Co2GaGe2 (P-3m1) was studied in HSEsol, where its calculated E_gap equals 0.0 eV.

Rh3Ti (Pm-3m) (uniaxial strain ε = -1.5% along [001]) was studied in optB88-vdW, where its calculated E_gap equals 0.0 eV. Experiment gives unstrained Rh3Ti (Pm-3m) a band gap of 0 eV (a metal, no gap).

Within r2SCAN+rVV10, AlInSe3 (P6_1) is found to have a calculated E_gap of 2.1 eV.

chalcopyrite InLiS2 was studied in QSGW, where its calculated E_gap equals 4.2 eV. When InLiS2 (orthorhombic, Pna21) is measured, the band gap is 3.57 eV.

Within HSE, BrO3TiY (C2/m) is found to have a calculated E_gap of 4.3 eV.

Within HSE, CuInSiTe4 (I-4) is found to have a calculated E_gap of 1.8 eV.

F8In2NpSr (Pmmm) was studied in HSE, where its calculated E_gap equals 2.0 eV.

Within B1WC, baddeleyite-type NNbO (P2_1/c) is found to have a calculated E_gap of 2.8 eV. In the lab, NNbO (P21/c) shows an optical gap of 2.1 eV (at an unstated temperature, on a film).

Within HSE, AgSn2Sb3 (Cc) is found to have a calculated E_gap of 0.0 eV.

PSc4Te4 (C2/m) was studied in HSE, where its calculated E_gap equals 0.0 eV.

Pd4AuBi (C2/m) was studied in DFT-LDA, where its calculated E_gap equals 0.0 eV.

Within r²SCAN, Bi5O12Y3 (I-43m) is found to have a calculated E_gap of 3.2 eV.

C14H10Br2Cu2N4 (P2_1/c) was studied in r2SCAN+rVV10, where its calculated E_gap equals 0.9 eV.

Within HSE, Ca2LiNSe (P4/mmm) is found to have a calculated E_gap of 1.9 eV.

S (R-3) was studied in DD-RSH-CAM, where its calculated E_gap equals 3.5 eV. Experiment gives S (Fddd) a band gap of 2.5 eV.

NiS3Sr (P6_3/mmc) was studied in HSE (remark: doubtful), where its calculated E_gap equals 0.4 eV.

Within HSE, Cl3Na2Tl (Pmc2_1) is found to have a calculated E_gap of 4.1 eV.

Within B1WC, Al2ZrO5 (Cmcm) is found to have a calculated E_gap of 6.4 eV.

Ca3In2Sn3 (Cmcm) was studied in r²SCAN, where its calculated E_gap equals 0.0 eV.

HfMn (C2/m) was studied in r²SCAN, where its calculated E_gap equals 0.0 eV.

a (11-20)-oriented GeMgO6Y2 surface (R-3) (t_film = 8.1 Å) was studied in HISS, where its calculated E_gap equals 5.8 eV.

Nb3Ni2 (P63/mmc) (+2.25% shear strain between [11-20] and [0001]) was studied in HSE, where its calculated E_gap equals 0.0 eV.

Within MGGAC, YAgSSe (Cmm2) is found to have a calculated E_gap of 1.7 eV.

Ba3MgO9Re2 (P-3m1) was studied in HSE, where its calculated E_gap equals 1.2 eV.